rhombohedral NaAsF6 (R-3)
functional: DFT (r2SCAN)
formation energy: -2.58 eV per atom

Ba-Sr-Ag compound Ba2SrAg2 (#127)
functional: DFT (r2SCAN)
formation energy: -0.22 eV per atom

V-Fe-Co compound VFeCo2 (#123)
functional: DFT (r2SCAN)
formation energy: -0.04 eV per atom

Al7TiW12O48 (aluminum titanium tungsten oxide) (#1)
functional: DFT (r2SCAN)
formation energy: -2.59 eV per atom

ordered Zr1.5Ti0.5ZnN (#6)
functional: DFT-PBEsol
formation energy: -1.08 eV per atom

zinc-blende BeSe (F-43m)
functional: optB88-vdW
formation energy: -0.89 eV per atom

LaTa5N4 (lanthanum tantalum nitride) (#12)
functional: DFT (r2SCAN)
formation energy: -1.16 eV per atom

Sc-Zr-In compound Sc3ZrIn (#12)
functional: DFT (r2SCAN)
formation energy: -0.23 eV per atom

Ni-Cu-In compound Ni2CuIn3 (#164)
functional: DFT (LDA)
formation energy: -0.08 eV per atom

ordered Zr0.75Ti0.25Rh (#123)
functional: DFT (r2SCAN)
formation energy: -0.78 eV per atom

Cs2NpBr6 (Fm-3m)
functional: r2SCAN+U
formation energy: -1.92 eV per atom
measured: formation enthalpy = -1682 kJ/mol (298.15 K, selected value of the NEA critical review)

Sr2RhPt3As4 (P-4m2)
functional: DFT (r2SCAN)
formation energy: -0.84 eV per atom

Sc-La-Zn-In compound ScLaZnIn (#216)
functional: AM05
formation energy: -0.35 eV per atom

V2PdSi2 (vanadium palladium silicide) (#71)
functional: hybrid DFT (HSE06)
formation energy: -0.50 eV per atom

monoclinic chromium(III) chloride
functional: vdW-DF2
formation energy: -1.43 eV per atom
measured: formation enthalpy = -560 kJ/mol (monoclinic)

Cr2CoB2 (chromium cobalt boride) (#65)
functional: DFT (r2SCAN)
formation energy: -0.30 eV per atom

chalcopyrite silver aluminum sulfide (#122)
functional: WC
remark: doubtful: it includes the strain energy of another functional's geometry
formation energy: -0.77 eV per atom

Cd3S2Te (Fdd2)
functional: hybrid DFT (HSE06)
formation energy: -0.70 eV per atom

Au-Zn compound Au3Zn (#123)
functional: hybrid DFT (HSE06)
formation energy: -0.14 eV per atom

GaMoO2 (gallium molybdenum oxide) (#11)
functional: DFT (r2SCAN)
formation energy: -1.63 eV per atom

VSiF7 (#2)
functional: r2SCAN+U+rVV10
formation energy: -3.21 eV per atom

Zn-In-Ga compound ZnIn4Ga5 (#5)
functional: DFT (r2SCAN)
formation energy: 0.06 eV per atom

Li2YBiTe4 (lithium yttrium bismuth telluride) (#10)
functional: r2SCAN+rVV10
formation energy: -1.06 eV per atom

Mg-Nb-Sn compound Mg3Nb15Sn2 (#115)
functional: DFT (r2SCAN)
formation energy: 0.07 eV per atom